Simulation summary

orthorhombic Pt2MnSi [Cmcm, No. 63]
functional: r²SCAN with spin–orbit coupling
Pt orbital moment for magnetization along the c axis: 0.007 μ_B
Si orbital moment for magnetization along the c axis: 0.003 μ_B

Bi(0001) bonded to Al-ended Nb2AlC(0001) (211 MAX structure)
functional: r²SCAN+rVV10
work of interfacial separation per unit area: 1.09 J m-2
metal–substrate work of adhesion Wa (not exceeding 2σ_metal): 0.622 J m-2
equilibrium wetting angle θeq: 0 deg
film–substrate separation: 2.46 angstrom

MnSiO3 clinopyroxene
functional: r²SCAN+U
magnetic moment: 0.0 μB/atom

amorphous Hf53Al34Sr13 oxynitride with 46% N
functional: r²SCAN+rVV10
remark: a learned potential made the glass
dens.: 7.09 g/cc

SrPd2SnP [P4/nmm]
functional: DFT (r2SCAN)
density of electronic states at εF: 0.47 per eV per atom

Tl(0001)/monolayer GeS
functional: r²SCAN+rVV10 with HSE06 band edges
remark: this method failed a lab check: a barrier's change between two contacts, against spectra
n-type barrier height: 0.685 eV
p-type barrier height: 1.71 eV

monoclinic CuNb3O8 [P21/c, No. 14], Cu on the Nb site, 4e site (0.25, 0.75, 0.42)
functional: r²SCAN with HSE06 band edges
remark: further charges may be stable
no-phonon line energy for hole trapping by the defect in charge state -4: 1.05 eV
lattice relaxation energy for hole capture by the -4 charge state: 0.21 eV
average phonon energy for hole capture in charge state -4: 43 meV
Huang–Rhys factor S (lower bound, hole capture, q = -4): 5.0
classical barrier ΔEb for non-radiative hole capture in the -4 charge state: 0.83 eV
peak photon energy emitted if hole capture by the -4 charge state is radiative: 0.84 eV

CuCdCl4·4H2O [P-1]
functional: r²SCAN+rVV10
remark: without LO-TO splitting
ω_max(Γ): 3658 cm^-1

In2PSb [P21/m], (010) surface, 11.0 Å film
functional: DFT (r2SCAN)
surface energy σ: 0.4 J m-2

trigonal SrHf(PO4)2 [P-3, No. 147]
functional: r²SCAN with spin–orbit coupling
hole-band spin splitting: 0.00 meV
VB spin-splitting coefficient α: 0.00 eV Å
CB spin splitting: 0.00 meV
spin-splitting strength α in the conduction band: 0.00 eV Å

monoclinic Cs2Rb2KSb2As2 [C2/m, No. 12]
functional: r²SCAN+rVV10
D(EF) with spin-orbit interaction: 0.27 per eV per atom

amorphous Nb2O5, C on O's site
functional: hybrid DFT (HSE06)
remark: this method missed its lab check; a learned potential made the glass
site-to-site standard deviation of the vertical transition level (+1 → +2) relative to the valence band maximum: 0.46 eV
site-to-site standard deviation of the vertical transition level (+1 → 0) relative to the valence band maximum: 0.37 eV
site-to-site standard deviation of the vertical transition level (0 → +1) relative to the valence band maximum: 0.47 eV
site-to-site standard deviation of the vertical transition level (-2 → -1) relative to the valence band maximum: 0.18 eV

tetragonal ordered YNi2As0.5P1.5 [P-4m2, No. 115]
functional: DFT (r2SCAN)
ρλ along the worst axis: 32.2 ×10⁻¹⁶ Ω m²

monoclinic YHTeSe [Pm, No. 6]
functional: rVV10
frequency of the lowest Γ-point optical mode (negative values denote imaginary frequencies): 33.31 cm^-1

Si23Te77 glass
functional: r²SCAN+rVV10
remark: a learned potential made the glass
dens.: 4.78 g/cc

(102)-oriented orthorhombic RbCdCl3 surface [Pnma, No. 62]
functional: r²SCAN+rVV10
surface energy σ: 0.3 J m-2

In2(HPO3)3 [P63/m], at 300 K
functional: DFT (r2SCAN)
CV per unit volume: 1.80 MJ/(m³ K)

trigonal LaCu3Se3 [P-31m, No. 162]
functional: r²SCAN with spin–orbit coupling
hole-band spin splitting: 0.00 meV
VB spin-splitting coefficient α: 0.00 eV Å
CB spin splitting: 0.00 meV
spin-splitting strength α in the conduction band: 0.00 eV Å

MoCr2C [Cmcm]
functional: DFT (r2SCAN)
reflectance at a wavelength of 450 nm: 58 %
reflectance at a wavelength of 550 nm: 60 %
reflectance at a wavelength of 633 nm: 62 %
reflectance at a wavelength of 650 nm: 61 %

monoclinic CaGaTaO5 [C2/c, No. 15]
functional: DFT (r2SCAN)
remark: without LO-TO splitting
ω_max(Γ): 910 cm^-1

monoclinic Cd2TeO5 [C2/c, No. 15]
functional: DFT (r2SCAN)
mass of O2 liberated in step 1 per unit mass of starting material: 1.5 %

orthorhombic Sr2Pd3Ga5 [Ibam, No. 72]
functional: DFT (r2SCAN)
unscreened Drude plasma energy: 3.40 eV
minimum principal-axis bare plasma energy ħω_p,min: 2.82 eV
energy of the lowest plasmon mode: 12.56 eV
−ε1/ε2 at 633 nm: 0.94
solar-weighted absorptance of an optically thick sample: 33 %
luminous transmittance of a 10 nm thick film: 36 %

monoclinic Ba6Te3Se2S [C2/m, No. 12]
functional: r²SCAN+rVV10
b-axis hole effective mass: 0.69 m_0
effective mass of holes at an angle of 23° to [101]: 0.71 m_0
effective mass of holes at an angle of 18° to [10−1]: 1.1 m_0

LaTa7O19 [P-6c2], at 300 K
functional: DFT (r2SCAN)
median speed of heat-carrying phonons along the lowest-κ direction: 1.4 km/s

(O2)Zn2F5 [Cmmm]
functional: DFT (r2SCAN)
⟨V_Bader⟩(Zn): 8.3 Å³
⟨V_Bader⟩(O): 10.4 Å³
⟨V_Bader⟩(F): 13.1 Å³

orthorhombic LaY2PuO8 [Cmmm, No. 65]
functional: DFT (r2SCAN)
magnetic moment: 0.0 μB/atom

orthorhombic ZnGeO2 [P212121, No. 19]
functional: DFT (r2SCAN)
mass per unit volume: 4.93 g/cc
signed distance to the hull of all other phases (positive above): 41 meV atom⁻¹
cohesive energy: 4.25 eV per atom

cubic PrRu4P12 [Im-3, No. 204]
functional: DFT (r2SCAN)
E_f: -0.7 eV per atom

alpha-MgH2 [P42/mnm, No. 136], geometry optimized with r2SCAN
functional: B3LYP
calculated minimum direct band gap: 6.44 eV

YAgW2O8 [P2/c]
functional: DFT (r2SCAN)
remark: without LO-TO splitting
ω_max(Γ): 900 cm^-1

triclinic C7H10I2N2OSe [P-1, No. 2]
functional: r²SCAN+rVV10
atomic volume: 13 Å³/atom
experimental value: volume = 13.38 Å³/atom (150 K, diffraction)

Cu2HgSiS4 [Pmn21], Cu on Si's site
functional: hybrid DFT (HSE06)
remark: further charges may be stable
(2-/-) double acceptor level above the valence band: 0.88 eV
(2-/-) double acceptor level below the conduction band: 0.75 eV